{"formula": "BaIrBi3", "sg": "Pmn21", "xc": "r²SCAN+rVV10", "calculated band gap [eV]": 0.00}
{"formula": "BaAg2RuCl8", "sg": "P-1, triclinic", "xc": "r²SCAN+rVV10", "electron mass (at 8° from [01−1]) [m_e]": 2.7, "electron mass (at 17° from [1−10]) [m_e]": 3.4, "electron mass (at 15° from [110]) [m_e]": 49}
{"formula": "AgCuHgGeTe4", "sg": "I-4, tetragonal", "xc": "r²SCAN+rVV10", "nearest neighbours (Cu–Te) [Å]": 2.54, "nearest neighbours (Ge–Te) [Å]": 2.63, "nearest neighbours (Ag–Te) [Å]": 2.74, "nearest neighbours (Hg–Te) [Å]": 2.85}
{"formula": "rock-salt YN", "sg": "Fm-3m", "xc": "r2SCAN", "magnetic moment [μB/atom]": 0.00}
{"formula": "ScV2O6", "sg": "Cm, monoclinic", "xc": "r²SCAN+U and HSE06", "elastic constant (C46) [GPa]": -24.7}
{"formula": "KNaNdTaO5", "sg": "P4/nmm", "case": "O vacancy, site 8j at 0.02 0.02 0.67", "xc": "r²SCAN with HSE06 band edges", "remark": "further charges may be stable; 4f levels left out", "transition level above valence band (+2/+1) [eV]": 3.62, "transition level below conduction band (+2/+1) [eV]": 1.35, "transition level above valence band (+1/0) [eV]": 3.79, "transition level below conduction band (+1/0) [eV]": 1.18}
{"formula": "Mg3Te2I2", "sg": "R-3m, rhombohedral", "xc": "HSE06", "calculated band gap [eV]": 1.85}
{"formula": "DyCu2Ge2", "sg": "I4/mmm, tetragonal", "xc": "r2SCAN", "permittivity at 633 nm (ε1)": -1.6, "permittivity at 633 nm (ε2)": 16}
{"formula": "RbCuPaSe3", "sg": "Cmcm, orthorhombic", "xc": "r²SCAN+rVV10", "electron density of states mass [m_e]": 9.4, "effective density of conduction states at 300 K [per cm³]": 7.2e+20, "distance to the next conduction band of its spin [eV]": 0.00, "hole density of states mass [m_e]": 24, "effective density of valence states at 300 K [per cm³]": 2.9e+21, "distance to the next valence band of its spin [eV]": 0.00}
{"formula": "KZr10O2N9", "sg": "P-3m1, trigonal", "xc": "r2SCAN", "volume [Å³/atom]": 12.4}
{"formula": "NiCuAl2", "sg": "Fm-3m, cubic", "xc": "r2SCAN", "states at the Fermi level [per eV per atom]": 0.22}
{"formula": "molybdenum trichloride", "sg": "Pm-3m, cubic", "case": "P = 0.5 GPa", "xc": "SCAN", "reflectance at 589 nm [%]": 21.77, "refractive index at 589 nm": 0.409, "extinction coefficient at 589 nm": 0.324, "refractive index at 193 nm": 1.963, "extinction coefficient at 193 nm": 1.518}
{"formula": "ErSeI", "sg": "Pmmn, orthorhombic", "xc": "rVV10", "remark": "not the ground state", "calculated band gap [eV]": 0.00}
{"formula": "TiTa2S6", "sg": "C2/m, monoclinic", "xc": "r²SCAN+rVV10", "layer thickness between outermost nuclei [Å]": 2.99, "layer strain when freed [%]": 0.0, "layer spacing in the crystal [Å]": 6.03, "shortest contact between layers [Å]": 3.59}
{"formula": "Ba2AuN", "sg": "R3m, rhombohedral", "xc": "PBEsol", "formation energy [eV/atom]": -0.58}
{"formula": "rubidium germanium iodide", "sg": "P2_12_12_1, orthorhombic", "xc": "r²SCAN+rVV10", "elastic constant (C11) [GPa]": 13.9, "elastic constant (C12) [GPa]": 10.0, "elastic constant (C13) [GPa]": 7.1, "elastic constant (C22) [GPa]": 20.6, "elastic constant (C23) [GPa]": 13.5, "elastic constant (C33) [GPa]": 30.2}
{"formula": "Ba2V2Te2O11", "sg": "P2_1/m, monoclinic", "case": "(001) facet, O termination above V, 2 O, O, BaO and 2 Te, from the bulk band edges", "xc": "HSE06", "surface ionization energy [eV]": 8.79}
{"formula": "Zr2MoCo", "sg": "P4/mmm", "xc": "r2SCAN", "largest spin moment within a sphere [μB]": 1.39}
{"formula": "Cs2LiFe(CN)6", "sg": "Fm-3m, cubic", "xc": "r²SCAN and HSE06", "strongest infrared line [cm-1]": 322, "strongest infrared line's intensity [km/mol]": 901, "total infrared intensity [km/mol]": 1986, "highest polar longitudinal frequency [cm-1]": 2173}
{"formula": "MnAl2Se2S2", "sg": "C2, monoclinic", "case": "absolute temperature 600 K", "xc": "r2SCAN", "cubic forces at classical thermal displacements percent of harmonic": 26, "four phonon percent of heat carrying phonons scattering": 16, "tunnelling percent of conductivity": 3}
{"formula": "BiTi8O7", "sg": "Cmmm, orthorhombic", "xc": "r2SCAN", "magnetisation [T]": 0.053, "spin polarisation at Fermi level [%]": 26}
{"formula": "beta-Zr", "sg": "Im-3m", "lab value": "volume = 23.72 Å³/atom (diffraction)", "xc": "PET-OMat-S (machine-learned potential)", "volume [Å³/atom]": 22.8}
{"formula": "MgZnSe2", "sg": "I-42d", "case": "interstitial Mg", "xc": "r²SCAN+rVV10 with HSE06 band edges", "transition level above valence band (+2/0) [eV]": 2.48, "transition level below conduction band (+2/0) [eV]": 0.58}
{"formula": "ordered GeSe0.5S0.5", "sg": "Pmc2_1, orthorhombic", "case": "germanium vacancy defect, 2b position, fractional coordinates 0.5, 0.36, 0.25, optimal growth conditions for forming the defect", "xc": "r²SCAN+rVV10 with HSE06 band edges", "formation energy with Fermi level at valence band top (charge -2) [eV]": 1.87}